First-principles data

hexagonal Hf$_2$RuC [P6$_3$/mmc] by GGA-PBEsol → lowest zone-centre optic mode frequency (negative when imaginary) 42.54 cm-1, basal-plane resistivity due to electron-phonon scattering at room temperature 44.45 μΩ·cm, phonon-induced electrical resistivity in the c direction at room temperature 25.13 μΩ·cm, electron-phonon coupling constant λ 0.768, 300 K electron mean free path 3.454 nm
trigonal tellurium, +2.4% uniaxial strain along [1-100] by MACE-MPA-0+D3(BJ) (machine-learned potential) (remark: doubtful: it relaxed to a cell whose proportions differ from the given one's by over 8%) → lowest zone-centre optic mode frequency (negative when imaginary) 65.24 cm-1
rocksalt zirconium(III) nitride, -1% biaxial strain in the (001) plane by CHGNet 0.3.0 (machine-learned potential) → lowest zone-centre optic mode frequency (negative when imaginary) 265.6 cm-1
BaIn2 [P4/nmm], -1.5% uniaxial strain along [110] by GGA-PBEsol (remark: doubtful) → lowest zone-centre optic mode frequency (negative when imaginary) 51.32 cm-1
wurtzite gallium mononitride, -0.75% biaxial strain in the (0001) plane by GGA-PBEsol → lowest zone-centre optic mode frequency (negative when imaginary) 135.2 cm-1, Tr(κ$_L$)/3 at room temperature 244.7 W/m·K, 300 K lattice thermal conductivity (LTC) transverse to the c axis 244.5 W/m·K, c-axis phonon thermal conductivity κ$_{ph}$ at room temperature 245.1 W/m·K, mean phonon thermal conductivity κ$_{ph}$ at room temperature, excluding phonon-isotope scattering 331.2 W/m·K [observed: GaN (P63mc): thermal conductivity = 2 W/(cm K) (single crystal, 1e+18 carriers per cm³, in the basal plane, 298 K, n-type, laser flash); unstrained GaN (P63mc): thermal conductivity = 220 W/(m K), thermal conductivity = 200 W/(m K) (along c)]
anatase titanium(IV) oxide [I4$_1$/amd], at 4.5 GPa by PET-OMAD-S (machine-learned potential) → lowest zone-centre optic mode frequency (negative when imaginary) 138.9 cm-1, Tr(κ$_L$)/3 at room temperature 9.770 W/m·K, 300 K lattice thermal conductivity (LTC) transverse to the c axis 11.66 W/m·K, c-axis phonon thermal conductivity κ$_{ph}$ at room temperature 5.992 W/m·K, mean phonon thermal conductivity κ$_{ph}$ at room temperature, excluding phonon-isotope scattering 9.803 W/m·K [observed: TiO2 (I41/amd): thermal conductivity = 13.9 W/(m K) (film, 345 nm, in the basal plane, 295 K, beam-offset time-domain thermoreflectance), thermal conductivity = 4.3 W/(m K) (film, 345 nm, along c, 295 K, time-domain thermoreflectance); TiO2 (anatase, I41/amd): thermal conductivity = 5.7 W/(m K) (300 nm polycrystalline sputtered film, through-thickness, electrical conductivity below 3 S/m, pulsed light heating thermoreflectance)]
tetragonal Ti$_4$CN$_3$ [P4/mmm] by GGA-PBEsol → lowest zone-centre optic mode frequency (negative when imaginary) 202.5 cm-1, basal-plane resistivity due to electron-phonon scattering at room temperature 16.82 μΩ·cm, phonon-induced electrical resistivity in the c direction at room temperature 16.58 μΩ·cm, electron-phonon coupling constant λ 0.601, 300 K electron mean free path 4.660 nm
Nb2Si2CN [P4mm] by GGA-PBEsol → lowest zone-centre optic mode frequency (negative when imaginary) 146.1 cm-1
trigonal WNbS$_2$Se$_2$ [P3m1] by GFN1-xTB (tight binding) → lowest zone-centre optic mode frequency (negative when imaginary) 15.03 cm-1
AlB2-type hafnium diboride, at 2.5 GPa by r²SCAN → lowest zone-centre optic mode frequency (negative when imaginary) 452.6 cm-1, basal-plane resistivity due to electron-phonon scattering at room temperature 4.528 μΩ·cm, phonon-induced electrical resistivity in the c direction at room temperature 5.479 μΩ·cm, electron-phonon coupling constant λ 0.133, 300 K electron mean free path 47.49 nm [observed: HfB2 (P6/mmm) at ambient pressure: resistivity = 10 μΩ cm; HfB2 (hexagonal, P6/mmm) at ambient pressure: resistivity = 8.8 μΩ cm (298 K)]
trigonal InSc$_2$N$_3$ [P3m1] by GGA-PBEsol → lowest zone-centre optic mode frequency (negative when imaginary) 83.52 cm-1, Tr(κ$_L$)/3 at room temperature 46.63 W/m·K, 300 K lattice thermal conductivity (LTC) transverse to the c axis 58.16 W/m·K, c-axis phonon thermal conductivity κ$_{ph}$ at room temperature 23.59 W/m·K, mean phonon thermal conductivity κ$_{ph}$ at room temperature, excluding phonon-isotope scattering 46.76 W/m·K
AlB2-type YB2 [P6/mmm], -1.5% biaxial strain in the (10-10) plane by PET-MAD-S 1.6 (machine-learned potential) → lowest zone-centre optic mode frequency (negative when imaginary) 336.8 cm-1